{"compound": "Hg3Tl2Se4", "space_group": "#15", "method": "DFT-r2SCAN", "reaction energy for loss of selenium as a solid [eV/atom]": 0.59, "weight loss as selenium in the first decomposition step [%]": 17.9}
{"compound": "B2 NiAl", "space_group": "Pm-3m", "method": "DFT-PBE", "density of states N(E) averaged over approximately EF ± 0.2 eV [states/eV per atom]": 0.420, "mean Fermi velocity ⟨vF⟩ [10⁵ m/s]": 6.996}
{"compound": "Y2C2HCl", "space_group": "C2/m", "method": "r²SCAN+rVV10", "calculated density [g cm⁻³]": 4.04, "ΔE vs. competing phases [meV/atom]": 7, "cohesive energy [eV/atom]": 5.71, "N(EF) [per eV per atom]": 0.19}
{"compound": "NiWSiP", "space_group": "#186", "method": "DFT-PBE", "total magnetic moment per atom [μ_B/atom]": 0.00}
{"compound": "InPd3", "space_group": "#221", "method": "DFT-r2SCAN", "total magnetic moment per atom [μ_B/atom]": 0.00}
{"compound": "D019 Rh3Mo", "method": "PBEsol with the coupling to phonons", "electronic specific heat coefficient γ [mJ/(mol K²)]": 11.32}
{"compound": "CsIO3", "space_group": "#31", "measured": "CsIO3 (phase not stated): density 4.85 g/cm³ (298 K)", "method": "DFT-r2SCAN", "calculated density [g cm⁻³]": 4.96, "cohesive energy [eV/atom]": 3.11}
{"compound": "BiCdPt2", "space_group": "#187", "method": "DFT-r2SCAN", "total magnetic moment per atom [μ_B/atom]": 0.00}
{"compound": "AuK", "space_group": "#225", "method": "rev-vdW-DF2", "calculated density [g cm⁻³]": 5.29}
{"compound": "Pd5Ni3Mn4", "space_group": "#47", "method": "DFT-PBE", "calculated density [g cm⁻³]": 9.36, "ΔE vs. competing phases [meV/atom]": 51, "cohesive energy [eV/atom]": 4.20, "N(EF) [per eV per atom]": 0.79}
{"compound": "HfCdF6", "space_group": "#148", "method": "DFT-r2SCAN", "total magnetic moment per atom [μ_B/atom]": 0.00}
{"compound": "Fe5Li9O14", "space_group": "#5", "system": "double counting: following, kelvin: 1200", "method": "PBEsol+DMFT at 1200 K, paramagnetic", "DMFT-calculated electronic gap of the paramagnet [eV]": 0.7, "largest screened local moment along one axis from paramagnetic DMFT [μB]": 4.6, "max. local √⟨m_z²⟩ (DMFT) [μB]": 4.66}
{"compound": "Na2Pb2O5", "space_group": "C2/m", "method": "DFT-r2SCAN", "theoretical smallest valence-to-conduction band separation at the same k-point [eV]": 0.88}
{"compound": "OsAcN2", "space_group": "#123", "method": "DFT-r2SCAN", "theoretical band gap Eg [eV]": 0.00}
{"compound": "SnBi2Rb2S6", "space_group": "#147", "method": "DFT-r2SCAN", "formation energy [eV/atom]": -0.79}
{"compound": "CsNaPt", "space_group": "Pnma", "method": "DFT-PBE", "theoretical band gap Eg [eV]": 1.05}
{"compound": "CuI", "space_group": "Fm-3m", "measured": "CuI (F-43m): volume 29.08 Å³/atom (diffraction)", "method": "r²SCAN+rVV10", "atomic volume [Å³/atom]": 22.8}
{"compound": "3R-WS2", "system": "sheet, 4-layer", "method": "PET-MAD-S 1.6+D3(BJ) (machine-learned potential)", "cleaving energy [J m-2]": 0.55}
{"compound": "WOF4", "space_group": "#79", "method": "r²SCAN+rVV10", "total magnetic moment per atom [μ_B/atom]": 0.00}
{"compound": "Mn2VH2", "space_group": "#164", "method": "DFT-PBEsol", "max. atomic moment [μB]": 1.31, "magnetization [T]": 0.00, "magnitude of the spin polarisation P at the Fermi energy [%]": 0.0, "FM stabilisation energy against the most favourable competing order [meV per magnetic atom]": -55}
{"compound": "cubic GaP", "measured": "band gap 2.26 eV (cubic, 300 K)", "method": "DFT-HSE06", "theoretical band gap Eg [eV]": 2.28}
{"compound": "nitrogen-doped Cu2O with a dopant concentration of 10^15 cm⁻³, annealed at 500 °C after growth at 860 °C, an anion share of 1 and a hydrogen partial pressure of 10^0 bar", "method": "r²SCAN", "remark": "hydrogen from H2 or its compound with the anion, whichever gives it the lower chemical potential", "log10 p (cm^-3)": 20.23, "log₁₀(compensating charge density/cm⁻³)": 15.97, "supersaturation in energy terms [eV]": -0.370}
{"compound": "B2 RuSc", "space_group": "#221", "system": "-0.5% isotropic strain within the (001) plane", "method": "PET-MAD-S 1.6 (machine-learned potential)", "ΔE vs. the undeformed cell [meV/atom]": 0.539, "average in-plane stress (σxx + σyy)/2 (tensile > 0) [GPa]": -1.188}
{"compound": "MnCuCl4", "space_group": "#14", "method": "r²SCAN+rVV10", "total magnetic moment per atom [μ_B/atom]": 0.00}